intermetallic BaSr2Ag4 (Immm) by r²SCAN -> nearest neighbours (Ag–Ag) 2.81 Å, nearest neighbours (Sr–Ag) 3.28 Å, nearest neighbours (Ba–Ag) 3.54 Å
Bi2MnPd3O8 (P-1) by r²SCAN+U -> electrons per atom (filled shells, Bi 6s) 1.8, band centre from the Fermi level (filled shells, Bi 6s) -9.55 eV, electrons per atom (filled shells, Bi 6p) 1.4, band centre from the Fermi level (filled shells, Bi 6p) -4.67 eV, electrons per atom (filled shells, Mn 3d) 4.9, band centre from the Fermi level (filled shells, Mn 3d) -4.59 eV
BaMo2O11Se2 (Cmc21) by HSE -> calculated band gap 3.88 eV
yttrium gallium telluride (Y6GaTe5) (C2/m), Ti-for-Y substitution (site 1 of 2), 1 out of 18 by GGA-PBEsol -> density of states within about 0.4 eV of the Fermi level 0.461 states/eV per atom, spin polarisation near the Fermi level 6.25 %, net spin moment of the cell 1.092 μB, largest spin moment on one atom 0.940 μB
Gd4C2Br3 (Pnma) by r²SCAN -> electrons per atom (filled shells, Br 4p) 5.3, band centre from the Fermi level (filled shells, Br 4p) -5.28 eV
nickel ruthenium phosphide (NiRuP) (P4/nmm) by r²SCAN -> width of hyperbolic range 0.00 eV, mean interband ε2 from 800 to 2500 nm 35
Sc2C (discandium carbide) (P63/mmc) by r²SCAN -> mean Bader charge (Sc) 1.19 e, mean Bader charge (C) -2.34 e
As4SeS3Br4 (Cm) by SCAN -> mean electron mass 0.46 m_e
cesium vanadium sulfide (CsVS2) (C2/c) by r²SCAN+rVV10 -> energy above hull 66 meV/atom, cohesive energy 4.32 eV/atom, density 3.53 g/cm³
Ca2NbWO6 (P21/c) by r²SCAN+U and HSE06 -> static permittivity 23.0
silver gallium aluminum oxide (Ag2GaAlO4) (P-3m1), Ag-on-Ga antisite defect by HSE -> transition level above valence band (+1/0) 0.20 eV, transition level below conduction band (+1/0) 2.23 eV, transition level above valence band (0/-1) 1.51 eV, transition level below conduction band (0/-1) 0.91 eV
intermetallic NiRh2Zn (I-4m2) by r²SCAN -> unscreened plasma energy of free electrons 3.63 eV, least unscreened plasma energy over polarisations 2.84 eV, plasmonic quality −ε1/ε2 at 633 nm 0.25, sunlight absorbed by an opaque piece 30 %, daylight through a 10 nm film 12 %, width of hyperbolic range 0.00 eV
vanadium aluminum oxide (VAl4O7) (Cmcm), Ta-for-vanadium substitution, 1 out of 4 by HSE (remark: doubtful) -> substitution energy 3.88 eV
intermetallic Pd5In2Cu (I4/mmm) by HSE12 -> calculated band gap 0.00 eV
tantalum sulfide (Ta2S) (Pbcm), absolute temperature 600 K by r²SCAN -> cubic forces at classical thermal displacements percent of harmonic 19, four phonon percent of heat carrying phonons scattering 6, tunnelling percent of conductivity 4
NiSi (nickel monosilicide) (P6/mmm) by r²SCAN -> energy of formation -0.33 eV/atom; vs measured: NiSi (Pnma): formation enthalpy = -20.5 kcal/mol (298 K, listed as formation energy)
CuAu-ordered Ga2AsP, As interstitial by r²SCAN with HSE06 band edges -> transition level above valence band (0/-1) 0.95 eV, transition level below conduction band (0/-1) 0.94 eV
HfTe (I41md) by r²SCAN -> plasma frequency 0.75 eV, rms Fermi velocity 3.47 ×10⁵ m/s, resistivity times mean free path 338 ×10⁻¹⁶ Ω m², lowest plasma frequency 0.48 eV, highest plasma frequency 0.85 eV, resistivity times mean free path along best axis 272 ×10⁻¹⁶ Ω m²
intermetallic ZnAl2SnBi4 (I-42m) by LDA -> lowest optical phonon at the zone centre (negative if imaginary) 33.18 cm⁻¹
C7H11KO9S (P-1) by r²SCAN+rVV10 -> energy above hull 108 meV/atom, cohesive energy 4.63 eV/atom, density 1.85 g/cm³
lead manganese tin oxide (PbMn2SnO8) (Cmmm) by r²SCAN+U -> nearest neighbours (Mn–O) 1.88 Å, nearest neighbours (Sn–O) 2.02 Å, nearest neighbours (Pb–O) 2.12 Å
intermetallic YCoAl4 (Cmcm) by r²SCAN -> states at the Fermi level per eV per atom of its element (Y 4d) 0.40, states at the Fermi level per eV per atom of its element (Co 3d) 0.55, states at the Fermi level per eV per atom of its element (Al 3p) 0.19
cesium samarium cadmium selenide (CsSmCdSe3) (Cmcm) by r²SCAN+rVV10 -> rms displacement at 298 K (Cd, a) 0.113 Å, rms displacement at 298 K (Cd, b) 0.143 Å, rms displacement at 298 K (Cd, c) 0.105 Å, rms displacement at 298 K (Se, a) 0.105 Å, rms displacement at 298 K (Se, b) 0.118 Å, rms displacement at 298 K (Se, c) 0.108 Å
rock-salt MgS (Fm-3m) by a hybrid's calculation of manganese's light (HSE06 ΔSCF on r²SCAN+U's structure, scaled to measurement) -> energy of Mn²⁺'s emission 1.84 eV
barium bismuth aluminum sulfide (Ba2BiAlS5) (Cmc21) by r²SCAN shifted to the HSE06 gap + spin-orbit coupling -> calculated onset above band gap 0.19 eV, onset of direct absorption at 10 per μm 2.83 eV, direct absorption at 589 nm 0.00 per μm, efficiency of an ideal solar cell 0.5 μm thick by direct absorption 11.4 %
intermetallic SrZnGa (011) (Imm2) by r²SCAN -> surface energy 0.57 J/m2
HgP2 (P63/mmc), at 4 GPa by HSE06+D3(BJ) -> calculated band gap 0.00 eV
Fr3ICl2 (P-3m1) by r²SCAN+rVV10 -> volume 48.7 Å³/atom
Mn2Se3S (Pm), at 600 K by r²SCAN+rVV10 (remark: metallic, and in good metals electrons carry most of the heat; the lattice part leaves out scattering by electrons, so may be too high) -> lattice thermal conductivity (a) 9.6 W/(m K), lattice thermal conductivity (b) 11 W/(m K), lattice thermal conductivity (c) 0.89 W/(m K)
6H-barium ruthenium trioxide (P63/mmc) by r²SCAN -> mean Bader basin volume (Ba) 21.5 Å³, mean Bader basin volume (Ru) 10.4 Å³, mean Bader basin volume (O) 11.8 Å³
FeSr2AsO6 (Fm-3m) by r²SCAN+U -> energy above hull 72 meV/atom, density 5.86 g/cm³
Ag3(HSeO4)(SeO4) (P1) by r²SCAN -> density 5.28 g/cm³, cohesive energy 3.34 eV/atom